Computed values

We ran PET-OMAD-S (machine-learned potential) on orthorhombic Al6TaV (Cmmm) and found that its shear modulus (VRH average) is 90.13 GPa, its Young's modulus E in the Hill approximation is 218.8 GPa, its Γ-point frequency of the computational cell's topmost phonon branch is 402.8 cm⁻¹, its mixing energy relative to VAl3 and TaAl3 in the I4/mmm structure is 5.984 meV per atom, its Poisson's ratio (Voigt–Reuss–Hill average) is 0.214 and its longitudinal wave speed c_L in a polycrystal is 6.754 km/s.

Measurements on unstrained ZnO (P63mc) find a thermal conductivity of 54 W/(m K) (single crystal, along c, 300 K). Measurements on unstrained ZnO (wurtzite, P63mc) find a thermal conductivity of 60 W/(m K) (300 K) and a thermal conductivity of 60 W/(m K) (in the basal plane). When wurtzite ZnO (P63mc) (-0.8% biaxial strain in the (0001) plane) is calculated with PBEsol, the lowest optical phonon frequency at Γ (imaginary shown as negative) is 85.23 cm⁻¹, the directionally averaged lattice thermal conductivity κ_L at 300 K is 46.94 W m-1 K-1, the phonon thermal conductivity perpendicular to the c-axis at 300 K is 43.72 W m-1 K-1, the phonon thermal conductivity along the c-axis at 300 K is 53.36 W m-1 K-1 and the direction-averaged lattice contribution to the thermal conductivity at 300 K with every element isotopically pure is 52.27 W m-1 K-1.

When trigonal Au3BiIn (P-3m1) is calculated with r2SCAN+rVV10, the E_form is -0.06 eV atom⁻¹.

We ran HSE06 on RbPb2F5 (I4/mcm) and found that its calculated minimum vertical gap between the valence and conduction bands is 5.27 eV.

As measured, unstrained GePtZr (Pnma) has a volume of 16.91 Å³/atom (295 K, diffraction). When cubic GePtZr (F-43m) (uniaxially strained by -3% along [110]) is calculated with PBE, the atomic volume is 19.8 Å^3/atom.

Experiment gives Ag3PO4 (P-43n) a formation enthalpy of -1005 kJ/mol (298 K). When monoclinic silver orthophosphate (Ag3PO4) (Cm) is calculated with r2SCAN, the E_form is -1.21 eV atom⁻¹.

We ran PBE0 on triclinic C2Li2MgO6 (P-1) and found that its atomic volume is 9.4 Å^3/atom.

When CaInCl3 (R-3) is calculated with r2SCAN+rVV10, the total (electronic + ionic) dielectric constant is 10.6.

We ran r2SCAN+rVV10 on orthorhombic AlLaPtSi (Cmcm) and found that its density is 7.98 g/cc, its E_coh is 5.84 eV atom⁻¹ and its DOS(E_F) is 0.60 per eV per atom.

We ran r2SCAN+U, with Eu²⁺ and U = 5 eV on hexagonal EuF3Li (P63/mmc) and found that its lowest empty 4f level in r2SCAN+U is 15.3 eV and its uppermost filled 4f level position calculated with r2SCAN + Hubbard U is 4.6 eV.

We ran r2SCAN on Au3Cd (P63/mmc) and found that its resistivity ρ at 300 K is 6.7 μΩ cm.

We ran HSE06 on NbI2Cl3 (Pmn21) and found that its calculated minimum vertical gap between the valence and conduction bands is 2.49 eV.

We ran HSE06 on rhombohedral F3O3OsRb (R3) and found that its calculated minimum vertical gap between the valence and conduction bands is 4.29 eV.

Experimentally, GaP (F-43m) has a hole mass of 0.5 m_e (zincblende, 300 K). We ran PBEsol+D3(BJ) on gallium phosphide (GaP) and found that its hole effective mass (harmonic mean over directions) is 0.208 m_0.

When Mo2O3 (Ia-3) is calculated with r2SCAN+U, the max. atomic moment is 1.77 μB and the J_s is 0.00 T.

We ran r2SCAN+rVV10 on hexagonal strontium oxide (SrO) (P63/mmc) and found that its E_hull (compound itself excluded from the hull) is 47 meV per atom.